Computed values

MnPd6Al (space group P4/mmm)
functional: r2SCAN
bulk modulus: 171 GPa

Tl2EuP4O12 (space group I-4)
functional: r2SCAN shifted to the HSE06 gap
refractive index at 589 nm (across c): 1.98
refractive index at 589 nm (along c): 2.12

Ga3AlNAs3 (space group Amm2)
functional: r2SCAN
remark: without LO-TO splitting
highest zone-center phonon: 484 cm-1

Cs2IF7 (space group C2/c)
functional: r2SCAN
hole mass (along b): 13 m_e
hole mass (at 19° from c): 23 m_e
hole mass (at 19° from the normal to the bc plane): 35 m_e

LaSb3O9 (space group Cmcm), Sb antisite on the La site
functional: DD-RSH-CAM
remark: further charges may be stable
transition level above valence band (+1/0): 1.06 eV
transition level below conduction band (+1/0): 4.00 eV

Ti4SnC2Se (space group P-6m2)
functional: r2SCAN
volume: 14.2 Å³/atom

SrCuSF (space group P4/nmm)
functional: HSE06
calculated least direct gap: 2.87 eV
observed: band gap 3.1 eV

(1 1 0) orthorhombic Ca3Mn2O7 surface (space group Cmc2_1), O (out of CaO) termination above Ca (out of CaO) and O, from the bulk band edges
functional: HSE06
surface ionization energy: 6.85 eV

sillenite-type Bi12TiO20
functional: optB88-vdW
elastic constant C33: 122 GPa
elastic constant C44: 24.7 GPa
elastic constant C66: 24.7 GPa
observed: C44 25 GPa (295 K, piezoelectric resonance)

La3Pd4Ga2 (space group C2/m)
functional: r2SCAN
interband ε2 (3 eV): 10
interband ε2 (5 eV): 7.9

ZnNi(CN)4 (space group P42/mcm), holes
functional: r2SCAN + SOC
remark: The holes are so heavy that they may hop rather than move in bands, which the calculation assumes
Seebeck coefficient at 600 K (doping 1e+18 per cm³): 810 μV/K
Seebeck coefficient at 600 K (doping 1e+19 per cm³): 611 μV/K
Seebeck coefficient at 600 K (doping 1e+20 per cm³): 412 μV/K
Seebeck coefficient at 600 K (doping 1e+21 per cm³): 207 μV/K

a-SiBOxNy (Si:B = 87:13, O:N = 77:23)
functional: r2SCAN+rVV10
remark: a learned potential made the glass
longitudinal speed of sound: 6.47 km/s
transverse speed of sound: 3.83 km/s

BiHgI (space group C2/m)
functional: r2SCAN+rVV10
quadrupole coupling size (I): 344 MHz
highest NQR line (I): 102 MHz

La2MgAu4Zn3 (space group P-4m2)
functional: r2SCAN
field gradient Vzz (La): 4.92 ×10²¹ V/m²
field gradient's asymmetry (La): 0.02
quadrupole coupling size (La): 24.5 MHz
highest NQR line (La): 5.25 MHz
field gradient Vzz (Mg): -0.66 ×10²¹ V/m²
field gradient's asymmetry (Mg): 0.00

TlSrMnBr5 (space group C2/c)
functional: r2SCAN+U+rVV10
field gradient Vzz (Mn): -1.45 ×10²¹ V/m²
field gradient's asymmetry (Mn): 0.84
quadrupole coupling size (Mn): 11.5 MHz
highest NQR line (Mn): 3.13 MHz

Pnma SrHfO3(010) on Pm-3m RuAl(100)
functional: r2SCAN+rVV10
remark: this method missed its lab check
static permittivity of the film along the normal: 28.5

CaTi4Te8 (space group R-3m)
functional: r2SCAN+rVV10
states at the Fermi level per eV per atom of its element (Ca 3d): 0.061
states at the Fermi level per eV per atom of its element (Ti 3d): 1.46
states at the Fermi level per eV per atom of its element (Te 5s): 0.007
states at the Fermi level per eV per atom of its element (Te 5p): 0.14

Ni6SbTe2 (space group I4mm), Mössbauer signal from 121Sb nuclei
functional: r2SCAN
isomer shift against InSb (Sb): 3.46 mm/s
quadrupole coupling (Sb): 1.03 mm/s
field gradient Vzz (Sb): -2.34 ×10²¹ V/m²
field gradient's asymmetry (Sb): 0.00

Mg3N2 (space group R-3c), electrons
functional: r2SCAN + SOC
Seebeck coefficient at 900 K (doping 1e+18 per cm³): -439 μV/K
Seebeck coefficient at 900 K (doping 1e+19 per cm³): -246 μV/K
Seebeck coefficient at 900 K (doping 1e+20 per cm³): -92 μV/K

W2Si (space group I4/mcm)
functional: r2SCAN-L
calculated band gap: 0.00 eV

Ta2Ni9Al (space group P4/mmm)
functional: r2SCAN
mean Bader charge (Ta): 1.36 e
mean Bader charge (Ni): -0.52 e
mean Bader charge (Al): 1.92 e

calcium scandate (101) [Pnma] grown on AlGaN2(010) [Pmc2_1] [wurtzite (10-10)]
functional: r2SCAN+rVV10
shortest distance across: 1.90 Å
interface dipole: -1.55 eV

CaSnF4 (space group P4/mmm)
functional: HSE06
magnetic moment: 0.00 μB/atom

La3Co4Sn4 (space group C2/m)
functional: r2SCAN
states at Fermi level with spin-orbit coupling: 0.51 per eV per atom

CuSiAsS (space group R3m)
functional: r2SCAN
remark: signs depend on the cell's orientation
piezoelectric strain coefficient (d15): -0.9 pC/N
piezoelectric strain coefficient (d22): -1.1 pC/N
piezoelectric strain coefficient (d31): -0.5 pC/N
piezoelectric strain coefficient (d33): 0.5 pC/N

YSc4O (space group Cmcm)
functional: r2SCAN
bulk modulus: 67 GPa

cubic Y2O3 (space group Ia-3), P replacing O
functional: r2SCAN with HSE06 band edges
remark: further charges may be stable
zero phonon line (hole capture at charge -1): 3.23 eV
relaxation energy (hole capture at charge -1): 0.93 eV
mean phonon energy (hole capture at charge -1): 52 meV
lower bound on the Huang Rhys factor (hole capture at charge -1): 17.8
classical barrier to nonradiative capture (hole capture at charge -1): 1.42 eV
emission peak if radiative (hole capture at charge -1): 2.30 eV

ScAlTeO6 (space group P-31c), O vacancy defect
functional: DD-RSH-CAM
remark: further charges may be stable
transition level above valence band (+2/+1): 3.22 eV
transition level below conduction band (+2/+1): 3.93 eV
transition level above valence band (+1/0): 3.38 eV
transition level below conduction band (+1/0): 3.77 eV

La2YRhO6 (space group P2_1/c), H interstitial defect
functional: r2SCAN with HSE06 band edges
remark: further charges may be stable
zero phonon line (hole capture at charge -1): 2.21 eV
relaxation energy (hole capture at charge -1): 1.42 eV
emission peak if radiative (hole capture at charge -1): 0.79 eV
emission width at 300 K (hole capture at charge -1): 0.70 eV

Bi2AsN (space group P4/mmm)
functional: optB88-vdW
remark: without LO-TO splitting
highest zone-center phonon: 136 cm-1

Ce4B2N5 (space group C2/m)
functional: r2SCAN
largest spin moment within a sphere: 0.70 μB

SrCu2Al3 (space group Cmcm)
functional: r2SCAN
unscreened plasma energy of free electrons: 3.21 eV
least unscreened plasma energy over polarisations: 2.20 eV
lowest plasmon: 13.25 eV
sunlight absorbed by an opaque piece: 42 %
daylight through a 10 nm film: 17 %
width of hyperbolic range: 0.00 eV